Calculated properties

r2SCAN run on Na2CaSnSTe3 (Cm, monoclinic), +3% (100) biaxial strain (remark: without LO-TO splitting) finished: highest Γ-point phonon frequency = 306 cm^-1
HSE06+D3(BJ) run on Hf2TiS5Se (Cm, monoclinic), uniaxial strain ε = +4.5% along [100] (remark: without LO-TO splitting) finished: highest Γ-point phonon frequency = 357 cm^-1
MACE-MPA-0 (machine-learned potential) run on Sr3Sc2Cu2O5Se2 (I4/mmm, tetragonal) (remark: without LO-TO splitting) finished: highest Γ-point phonon frequency = 702 cm^-1
r2SCAN run on CaPt3O6 (Cmmm, orthorhombic) (remark: without LO-TO splitting) finished: highest Γ-point phonon frequency = 680 cm^-1
r2SCAN run on SrIn2SnO6 (R-3) (remark: without LO-TO splitting) finished: highest Γ-point phonon frequency = 577 cm^-1
r2SCAN run on CaRh2TlGe (I4mm, tetragonal), pressure: 5 GPa (remark: without LO-TO splitting) finished: highest Γ-point phonon frequency = 288 cm^-1
PBEsol run on Nb4InSnC2 (P-6m2) (remark: without LO-TO splitting) finished: highest Γ-point phonon frequency = 648 cm^-1
r2SCAN run on Pb2SmAl3O8 (Pn-3m, cubic) (remark: has imaginary modes; without LO-TO splitting) finished: highest Γ-point phonon frequency = 986 cm^-1
HSE06+D3(BJ) run on BiAt3 (R-3) (remark: without LO-TO splitting) finished: highest Γ-point phonon frequency = 126 cm^-1
r2SCAN run on copper(II) hydrogen phosphate (R-3, rhombohedral) (remark: without LO-TO splitting) finished: highest Γ-point phonon frequency = 3342 cm^-1
PBEsol run on Ta5Co (P4/mmm) (remark: without LO-TO splitting) finished: highest Γ-point phonon frequency = 203 cm^-1
HSE06 run on SrTi2Ir3 (P4/mmm, tetragonal), in the unit cell of LaTi2Ir3 (remark: without LO-TO splitting) finished: highest Γ-point phonon frequency = 358 cm^-1
r2SCAN run on SrSnTeO6 (P312, trigonal) (remark: without LO-TO splitting) finished: highest Γ-point phonon frequency = 686 cm^-1
rVV10 run on Ge2MnSe4 (R-3m, rhombohedral) (remark: without LO-TO splitting) finished: highest Γ-point phonon frequency = 248 cm^-1
PBEsol run on chalcopyrite silver indium diselenide (I-42d, tetragonal), uniaxial strain ε = -1.5% along [110] (remark: without LO-TO splitting) finished: highest Γ-point phonon frequency = 204 cm^-1 [experimental value: unstrained AgInSe2 (I-42d): highest zone-centre phonon 219 cm⁻¹ (single crystal, polarised far-infrared reflectivity at room temperature)]
PET-OMat-S (machine-learned potential) run on Nb3Rh (Pm-3n, cubic), +1% strain along [110], no Poisson relaxation (remark: without LO-TO splitting) finished: highest Γ-point phonon frequency = 293 cm^-1
HSE06+D3(BJ) run on C2F6Hg2O6S2 (P-1, triclinic), pressure: 3 GPa (remark: without LO-TO splitting) finished: highest Γ-point phonon frequency = 1309 cm^-1
rVV10 run on HfSnMgN (Cmcm, orthorhombic) (remark: without LO-TO splitting) finished: highest Γ-point phonon frequency = 548 cm^-1
Stillinger-Weber (force field) run on Cd3Zn2Se3Te2 (Cm) (remark: without LO-TO splitting) finished: highest Γ-point phonon frequency = 306 cm^-1
PET-MAD-S 1.6 (machine-learned potential) run on HfTaAl4 (F-43m) (remark: without LO-TO splitting) finished: highest Γ-point phonon frequency = 543 cm^-1
r2SCAN run on Zr5Al3N (P63/mcm, hexagonal) (remark: without LO-TO splitting) finished: highest Γ-point phonon frequency = 570 cm^-1
MACE-MPA-0 (machine-learned potential) run on ZnLa2SiO6 (R-3, rhombohedral) (remark: without LO-TO splitting) finished: highest Γ-point phonon frequency = 687 cm^-1
MACE-MPA-0 (machine-learned potential) run on 2H delafossite AuAlO2 (remark: without LO-TO splitting) finished: highest Γ-point phonon frequency = 648 cm^-1
r2SCAN run on BaGeIrO6 (P312) (remark: without LO-TO splitting) finished: highest Γ-point phonon frequency = 730 cm^-1
r2SCAN run on P2OSeS (P1, triclinic), in the unit cell of As2OSeS (remark: without LO-TO splitting) finished: highest Γ-point phonon frequency = 870 cm^-1
PET-OMAD-S (machine-learned potential) run on AgCuZn2 (P4/mmm, tetragonal) (remark: without LO-TO splitting) finished: highest Γ-point phonon frequency = 192 cm^-1
HSE06+D3(BJ) run on HgGaBr4 (P-1, triclinic), pressure: 1.5 GPa (remark: without LO-TO splitting) finished: highest Γ-point phonon frequency = 305 cm^-1
rev-vdW-DF2 run on La4Se3 (R-3m, rhombohedral) (remark: without LO-TO splitting) finished: highest Γ-point phonon frequency = 187 cm^-1
r²SCAN+rVV10 run on Mn2TaS6 (C2/m) (remark: without LO-TO splitting) finished: highest Γ-point phonon frequency = 395 cm^-1
r²SCAN+D3(BJ) run on Ti3SSe3Te2 (P3m1, trigonal) (remark: without LO-TO splitting) finished: highest Γ-point phonon frequency = 343 cm^-1
r²SCAN+rVV10 run on NH4Ga(NH3)F4 (C2/m) (remark: has imaginary modes; without LO-TO splitting) finished: highest Γ-point phonon frequency = 3575 cm^-1
PET-OMat-S+D3(BJ) (machine-learned potential) run on AgScTeS (I212121) (remark: without LO-TO splitting) finished: highest Γ-point phonon frequency = 344 cm^-1